First-principles data

Calculations on sodium oxide (Na2O) (Fm-3m, #225) with GGA-PBEsol yield a direction-averaged CLTE at 300 K of 25.95 10⁻⁶/K, a macroscopic Grüneisen parameter at 300 K of 1.452, a C_p at 300 K of 69.15 J/(mol K) and a S(298.15 K) of 75.09 J/(mol K). Experimentally, it has a heat capacity of 69.1 J/(mol K) (298 K) and a standard entropy of 75.1 J/(mol K) (298 K).

With PET-OMAD-S (machine-learned potential), we obtain for NiAl (Pmmn) a minimum optical phonon frequency ω_min at the Γ point (imaginary modes negative) of 127.0 cm-1, a direction-averaged CLTE at 300 K of 13.43 10⁻⁶/K, a macroscopic Grüneisen parameter at 300 K of 1.911, a C_p at 300 K of 45.48 J/(mol K) and a S(298.15 K) of 50.86 J/(mol K). When NiAl (B2 (CsCl type), Pm-3m) is measured, the linear thermal expansion coefficient is 15.1 10⁻⁶/K. When NiAl (Pm-3m) is measured, the heat capacity is 45.9 J/(mol K) (300 K). When NiAl (cubic, Pm-3m) is measured, the standard entropy is 54.1 J/(mol K) (298 K).

Calculations on trigonal barium disilicide (BaSi2) (pressurized to 1 GPa) with PET-OMAD-S (machine-learned potential) yield a S(298.15 K) of 95.52 J/(mol K).

Calculations on intermetallic Ti₅WPd₄ (P4/mmm, #123) with r²SCAN yield an E_above_hull of 57 meV per atom, a cohesive energy of 5.20 eV per atom, a density of states at the Fermi energy of 0.88 per eV per atom, a bare Sommerfeld coefficient of 20.7 mJ/(mol K²), a crystal density of 8.91 g/cc and a formation energy per atom including spin-orbit coupling of -0.413 eV per atom.